First-principles data

1. ZrRuAl in Cmcm, No. 63: r²SCAN (remark: metallic, and in good metals electrons carry most of the heat) Wiedemann–Franz estimate of κe at T = 300 K 28 W m⁻¹ K⁻¹, B/G 2.39, longitudinal wave speed cL 5.99 km s⁻¹, sound velocity vT (shear mode) 3.11 km s⁻¹, mean sound velocity vm 3.48 km s⁻¹, characteristic Debye temperature Θ 402 K, minimum lattice thermal conductivity 1.0 W m⁻¹ K⁻¹
2. ordered Ba0.5Sr0.5Al2 in Imm2, No. 44: r²SCAN (remark: metallic, and in good metals electrons carry most of the heat) κe at 300 K (Wiedemann–Franz, PBEsol) 25 W m⁻¹ K⁻¹, B/G 1.21, longitudinal wave speed cL 5.03 km s⁻¹, sound velocity vT (shear mode) 3.16 km s⁻¹, mean sound velocity vm 3.48 km s⁻¹, characteristic Debye temperature Θ 348 K, minimum lattice thermal conductivity 0.71 W m⁻¹ K⁻¹
3. Sr5Al9 in R-3m, No. 166: r²SCAN (remark: metallic, and in good metals electrons carry most of the heat) Wiedemann–Franz estimate of κe at T = 300 K 18 W m⁻¹ K⁻¹, B/G 1.33, longitudinal wave speed cL 5.36 km s⁻¹, sound velocity vT (shear mode) 3.28 km s⁻¹, mean sound velocity vm 3.62 km s⁻¹, characteristic Debye temperature Θ 368 K, minimum lattice thermal conductivity 0.77 W m⁻¹ K⁻¹
4. ZrRu3B in Pm-3m, No. 221: r²SCAN (remark: metallic, and in good metals electrons carry most of the heat) Wiedemann–Franz estimate of κe at T = 300 K 71 W m⁻¹ K⁻¹, B/G 1.66, longitudinal wave speed cL 6.83 km s⁻¹, sound velocity vT (shear mode) 3.94 km s⁻¹, mean sound velocity vm 4.38 km s⁻¹, characteristic Debye temperature Θ 543 K, minimum lattice thermal conductivity 1.4 W m⁻¹ K⁻¹
5. BaCu13 in Fm-3c: r²SCAN (remark: metallic, and in good metals electrons carry most of the heat) Wiedemann–Franz estimate of κe at T = 300 K 100 W m⁻¹ K⁻¹, B/G 2.68, longitudinal wave speed cL 4.51 km s⁻¹, sound velocity vT (shear mode) 2.25 km s⁻¹, mean sound velocity vm 2.53 km s⁻¹, characteristic Debye temperature Θ 312 K, minimum lattice thermal conductivity 0.87 W m⁻¹ K⁻¹; vs expt.: Debye temperature 307 K (cubic NaZn13 type, calorimetric, low-temperature specific heat)
6. Er4Ni2InGe4 in C2/m, No. 12: r²SCAN (remark: metallic, and in good metals electrons carry most of the heat) Wiedemann–Franz estimate of κe at T = 300 K 16 W m⁻¹ K⁻¹, B/G 1.57, longitudinal wave speed cL 4.44 km s⁻¹, sound velocity vT (shear mode) 2.60 km s⁻¹, mean sound velocity vm 2.89 km s⁻¹, characteristic Debye temperature Θ 321 K, minimum lattice thermal conductivity 0.75 W m⁻¹ K⁻¹
7. rock-salt cadmium telluride: r2SCAN+rVV10 (remark: metallic, and in good metals electrons carry most of the heat) PBEsol+SOC carrier thermal conductivity LσT at 300 K 7.7 W m⁻¹ K⁻¹, B/G 2.46, longitudinal wave speed cL 3.50 km s⁻¹, sound velocity vT (shear mode) 1.79 km s⁻¹, mean sound velocity vm 2.01 km s⁻¹, characteristic Debye temperature Θ 198 K, minimum lattice thermal conductivity 0.43 W m⁻¹ K⁻¹; vs expt.: CdTe (cubic, F-43m): Debye temperature 162 K (300 K); CdTe (zincblende, F-43m): longitudinal speed of sound 3.4 km/s (300 K), transverse speed of sound 1.7 km/s (300 K)
8. SrRhSn in P4/nmm: r²SCAN (remark: metallic, and in good metals electrons carry most of the heat) Wiedemann–Franz estimate of κe at T = 300 K 20 W m⁻¹ K⁻¹, B/G 1.95, longitudinal wave speed cL 3.62 km s⁻¹, sound velocity vT (shear mode) 2.00 km s⁻¹, mean sound velocity vm 2.23 km s⁻¹, characteristic Debye temperature Θ 224 K, minimum lattice thermal conductivity 0.48 W m⁻¹ K⁻¹
9. Y2MgCu2 in P4/mbm: r²SCAN (remark: metallic, and in good metals electrons carry most of the heat) Wiedemann–Franz estimate of κe at T = 300 K 16 W m⁻¹ K⁻¹, B/G 5.18, longitudinal wave speed cL 4.02 km s⁻¹, sound velocity vT (shear mode) 1.58 km s⁻¹, mean sound velocity vm 1.79 km s⁻¹, characteristic Debye temperature Θ 191 K, minimum lattice thermal conductivity 0.51 W m⁻¹ K⁻¹
10. Zr3SbN in Cmcm: r²SCAN (remark: metallic, and in good metals electrons carry most of the heat) Wiedemann–Franz estimate of κe at T = 300 K 13 W m⁻¹ K⁻¹, B/G 2.09, longitudinal wave speed cL 5.75 km s⁻¹, sound velocity vT (shear mode) 3.11 km s⁻¹, mean sound velocity vm 3.47 km s⁻¹, characteristic Debye temperature Θ 392 K, minimum lattice thermal conductivity 0.96 W m⁻¹ K⁻¹
11. TiVInC in P63mc, No. 186: r²SCAN (remark: metallic, and in good metals electrons carry most of the heat) Wiedemann–Franz estimate of κe at T = 300 K 16 W m⁻¹ K⁻¹, B/G 1.37, longitudinal wave speed cL 6.47 km s⁻¹, sound velocity vT (shear mode) 3.93 km s⁻¹, mean sound velocity vm 4.34 km s⁻¹, characteristic Debye temperature Θ 535 K, minimum lattice thermal conductivity 1.4 W m⁻¹ K⁻¹
12. Sc4Ru7Ge6 in Im-3m, No. 229: r²SCAN (remark: metallic, and in good metals electrons carry most of the heat) Wiedemann–Franz estimate of κe at T = 300 K 7.7 W m⁻¹ K⁻¹, B/G 2.08, longitudinal wave speed cL 5.90 km s⁻¹, sound velocity vT (shear mode) 3.20 km s⁻¹, mean sound velocity vm 3.57 km s⁻¹, characteristic Debye temperature Θ 424 K, minimum lattice thermal conductivity 1.1 W m⁻¹ K⁻¹